Calculated properties

Within r2SCAN+rVV10, PbZnCl4 in I41/amd is found to have a centre of gravity of the occupied Cl 3p states with respect to the top of the valence band of -1.52 eV.

Within r2SCAN+DMFT at 600 K with a fixed double counting, HfNbFe4 in F-43m (double counting: fixed, bands: r2scan, kelvin: 600) is found to have a spectral weight on magnetic ions normalised to the total at the poorer edge of the DMFT energy gap, assigned 0 if there is no gap or a broad band sets it of 0.00 %.

Within r2SCAN+rVV10, orthorhombic Ba2NpSe4 in Pbam is found to have a magnetization of 0.15 T.

Within DD-RSH-CAM, thortveitite-type scandium disilicate (-3% biaxial strain in the (100) plane) is found to have a calculated min. direct gap of 8.769 eV.

tetragonal Ba4Bi2N in I4/mmm was studied in r2SCAN+rVV10, where its average Bader charge of Ba equals 1.27 e, its average Bader charge of Bi equals -1.77 e and its average Bader charge of N equals -1.55 e.

rhombohedral BiMn4Se8 in R-3m was studied in r2SCAN+rVV10, where its density of states at the Fermi level with spin-orbit coupling equals 0.31 per eV per atom.

A substitutional bromine impurity at the sulfur site in trigonal RhSF in P3m1 was studied in r2SCAN+rVV10 with HSE06 band edges, where its ZPL position for hole capture by a center of charge 0 equals 1.33 eV, its reorganisation energy λ for hole capture by a centre of charge 0 equals 0.44 eV, its mean energy of the phonons coupled to hole capture by a centre of charge 0 equals 25 meV, its lower limit on the Huang–Rhys factor for hole capture by a center of charge 0 equals 17.6, its classical energy barrier for hole capture by multiphonon emission at charge 0 equals 0.45 eV and its emission peak energy for radiative hole capture in charge state 0 equals 0.89 eV.

CaCrP2O7 in P-1 was studied in r2SCAN+U, where its average volume per atom equals 11.9 Å³ per atom. In experiments on CaCrP2O7 (P-1), the volume is 11.85 Å³/atom (diffraction).

Within r²SCAN, Er2Ge2O7 in P41212 is found to have a Vzz at the Ge nucleus of -8.33 ×10²¹ V/m², a (Vxx − Vyy)/Vzz at the Ge site of 0.48, an absolute value of eQV_zz/h at the germanium nucleus of 39.5 MHz and a maximum germanium nuclear quadrupole resonance (NQR) frequency of 6.46 MHz.

Within r2SCAN+rVV10, lithium selenide (111)/germanium(111) is found to have a work of separation (WoS) of 0.583 J/m2, a closest atomic contact across the interface of 2.98 Å and an interface dipole of -1.18 eV.

CsZn4As3 in P4/mmm was studied in HSE, where its calculated min. direct gap equals 0.603 eV.

Within HSE, the carbon-hydrogen pair (C_N–H_i) in c-boron nitride is found to have a charge-state transition level (2-/0) referenced to the VBM of 5.40 eV and a charge-state transition level (2-/0) under the CBM of 0.40 eV.